Calculated properties

IrCuGa$_4$ in #141; DFT (r2SCAN); hull distance: 39 meV per atom; energy of cohesion: 4.00 eV/atom; density of states at the Fermi energy: 0.37 per eV per atom; unenhanced Sommerfeld coefficient γ: 5.22 mJ/(mol K²); volumetric mass density: 8.99 g/cm^3; DFT+SOC formation energy: -0.265 eV/atom
amorphous Ge48Se27Te25; r2SCAN+rVV10 (remark: a learned potential made the glass); vibrational entropy at 300 K: 5.18 k_B per atom; zero-point energy: 23.4 meV per atom
LaRu$_2$Si$_2$N in #139; DFT (r2SCAN); hull distance: 5 meV per atom; energy of cohesion: 6.14 eV/atom; density of states at the Fermi energy: 0.22 per eV per atom; unenhanced Sommerfeld coefficient γ: 3.12 mJ/(mol K²); volumetric mass density: 7.10 g/cm^3
Zr$_2$GeTe in #160; DFT (r2SCAN); hull distance: 24 meV per atom; energy of cohesion: 5.35 eV/atom; density of states at the Fermi energy: 0.10 per eV per atom; unenhanced Sommerfeld coefficient γ: 0.96 mJ/(mol K²); volumetric mass density: 7.01 g/cm^3; DFT+SOC formation energy: -0.964 eV/atom
CaCoSn$_3$ in #107; DFT (r2SCAN); hull distance: 94 meV per atom; energy of cohesion: 3.55 eV/atom; density of states at the Fermi energy: 0.44 per eV per atom; unenhanced Sommerfeld coefficient γ: 5.15 mJ/(mol K²); volumetric mass density: 6.46 g/cm^3; DFT+SOC formation energy: -0.234 eV/atom
ScCo$_2$B$_2$ in #139; PBEsol, harmonic; ω$_{upper}$/ω$_{lower}$ for the first phonon band gap (PBEsol, 1 if none): 1.24; ZPE (PBEsol): 66.9 meV per atom; vibrational contribution to the entropy at T = 298 K from DFT-PBEsol: 85.0 J/(mol K)
Ba$_2$YMoO$_6$ in #2; r2SCAN+U; constant-volume heat capacity (Cv, 50 K): 51 J/(mol K); constant-volume heat capacity (Cv, 100 K): 113 J/(mol K); constant-volume heat capacity (Cv, 200 K): 179 J/(mol K); constant-volume heat capacity (Cv, 298 K): 208 J/(mol K); constant-volume heat capacity (Cv, 600 K): 237 J/(mol K); constant-volume heat capacity (Cv, 1000 K): 245 J/(mol K)
RhCo$_7$ in #225, +3% biaxial strain in the (001) plane; PBEsol+DMFT; Sommerfeld constant: 117.68 mJ/(mol K²)
HgCd2Se2S in Cmc21; r2SCAN+rVV10; constant-volume heat capacity (Cv, 50 K): 66.6 J/(mol K); constant-volume heat capacity (Cv, 100 K): 108.0 J/(mol K); constant-volume heat capacity (Cv, 200 K): 135.6 J/(mol K); constant-volume heat capacity (Cv, 298 K): 142.8 J/(mol K); constant-volume heat capacity (Cv, 600 K): 148.2 J/(mol K); constant-volume heat capacity (Cv, 1000 K): 148.8 J/(mol K)
Hf$_2$Rh in #139; DFT (r2SCAN); hull distance: 0.0 meV per atom; energy of cohesion: 6.70 eV/atom; density of states at the Fermi energy: 0.68 per eV per atom; unenhanced Sommerfeld coefficient γ: 4.83 mJ/(mol K²); volumetric mass density: 13.71 g/cm^3; DFT+SOC formation energy: -0.647 eV/atom [lab value: Hf2Rh (Fd-3m): formation enthalpy = -201 kJ/mol; Hf2Rh (Ti2Ni type, Fd-3m): Sommerfeld coefficient = 8.16 mJ/(mol K²) (as-cast, low-temperature specific heat)]
Sc$_4$ZrTaCo$_6$ in #139; PBEsol+DMFT; Sommerfeld constant: 50.17 mJ/(mol K²)
Fe$_4$Al$_3$ in #139; r2SCAN, quasi-harmonic to first order, at constant pressure, with the electrons' part, if any; r2SCAN isobaric heat capacity at 300 K: 159.6 J/(mol K)